{"formula": "Y₂Ge₂O₇(001) (P4₃2₁2)/BaS₃(001) (P4̄2₁m) stack", "xc": "r2SCAN+rVV10", "shortest film–substrate distance [Å]": 2.59}
{"formula": "C₁₁H₁₂FIN₄O₃", "sg": "P1", "xc": "HSE12s+SOC", "electron effective mass [m0]": 1.67}
{"formula": "CsSrH₂F", "sg": "P4/mmm", "case": "at 1.5 GPa", "xc": "DFT (PBEsol)", "min. optical phonon freq. at Γ (imag. as negative) [cm^-1]": 43.31, "average high-frequency dielectric constant": 3.123, "long-wavelength refractive index n∞ averaged over polarisation directions": 1.767, "Δn (ne − no)": -0.009}
{"formula": "C₁₀H₁₂N₂O₈S₂", "sg": "P1̄", "xc": "r2SCAN+rVV10 shifted to the HSE06 gap", "long-wavelength index of refraction": 1.67, "ion-clamped dielectric constant": 2.77, "refractive index at a wavelength of 589 nm": 1.69, "zero-frequency electronic birefringence Δn(0)": 0.222, "birefringence at 589 nm": 0.239, "Abbe number": 37}
{"formula": "VPt", "sg": "P4/mmm", "case": "+2% biaxial strain in the (001) plane", "xc": "MEAM (force field)", "average volume per atom [Å^3/atom]": 15, "experiment": "unstrained VPt (P4/mmm): volume = 14.08 Å³/atom (diffraction)"}
{"formula": "Hg₃H₂As₂O₈", "sg": "C2/c", "xc": "r2SCAN+rVV10", "average Bader charge of Hg [e]": 0.84, "average Bader charge of H [e]": 0.66, "average Bader charge of As [e]": 2.82, "average Bader charge of O [e]": -1.18}
{"formula": "YMnPdSi₂", "sg": "I4̄m2", "xc": "r2SCAN meta-GGA", "⟨V_Bader⟩(Y) [Å³]": 15.2, "⟨V_Bader⟩(Mn) [Å³]": 12.8, "⟨V_Bader⟩(Pd) [Å³]": 20.0, "⟨V_Bader⟩(Si) [Å³]": 18.4}
{"formula": "LaEu₂Pt₃Pb₃", "sg": "Amm2", "xc": "r2SCAN meta-GGA", "EFG tensor eigenvalue Vzz for La [×10²¹ V/m²]": -5.13, "magnitude of the La quadrupole coupling constant [MHz]": 25.6, "highest La NQR frequency [MHz]": 5.47, "EFG tensor eigenvalue Vzz for Eu [×10²¹ V/m²]": 3.13}
{"formula": "Ca₂Pd₅Cu₂In", "sg": "P4/mbm", "case": "Ir in dilute solid solution", "xc": "r2SCAN meta-GGA", "remark": "it replaces Pd", "solution energy E_sol at solute saturation [eV]": 0.45, "change in volume on solute incorporation [Å³ per solute atom]": -0.7}
{"formula": "Al–Mg–Si–O glass (27.6 at.% Al, 9.9 at.% Mg, 3.7 at.% Si and 58.8 at.% O)", "xc": "r2SCAN meta-GGA", "remark": "a learned potential made the glass", "static dielectric constant": 8.113}
{"formula": "ordered RbNa₀.₅Li₀.₅S", "sg": "P4̄m2", "xc": "DFT (PBEsol)", "remark": "without LO-TO splitting", "highest phonon wavenumber at q = 0 (without LO–TO splitting) [cm^-1]": 304}
{"formula": "Ti₄NbNi", "sg": "P4/mmm", "xc": "r2SCAN meta-GGA", "K0 [GPa]": 138}
{"formula": "MgZn2-type DyMg₂", "xc": "r2SCAN meta-GGA", "product of resistivity and electron mean free path along the least favourable axis [×10⁻¹⁶ Ω m²]": 18.4}
{"formula": "BaGa₄O₇", "sg": "Pmn2₁", "case": "O vacancy, site 4b at 0.13 0.72 0.86", "xc": "DD-RSH-CAM", "remark": "further charges may be stable", "(2+/0) charge transition level above the VBM [eV]": 4.28, "(2+/0) charge transition level below the CBM [eV]": 2.20}
{"formula": "SnGe₂Sb", "sg": "P3̄m1", "xc": "r2SCAN+rVV10", "calculated band gap [eV]": 0.0}
{"formula": "Ti₂FeAl₃", "sg": "P6₃/mmc", "xc": "r2SCAN with spin–orbit coupling", "magnetic anisotropy constant K [MJ/m³]": -0.47, "magnetocrystalline anisotropy energy [meV per magnetic atom]": -0.26}